{"formula": "ZrV2 (Fd-3m, 24 atoms per cell, diffraction)", "source": "experimental", "volume of the conventional unit cell [Å³]": 411.7}
{"formula": "CoCl2 (CdCl2 type, R-3m, hexagonal axes, Z = 3, 298 K)", "source": "experimental", "volume of the conventional unit cell [Å³]": 190.3}
{"formula": "LiNbF6 (R-3, hexagonal axes, Z = 3, 299 K, synchrotron powder XRD)", "source": "experimental", "volume of the conventional unit cell [Å³]": 332.8}
{"formula": "C5H7O2N3 (P-1, Z = 2, 293 K, diffraction)", "source": "experimental", "volume of the conventional unit cell [Å³]": 324.4}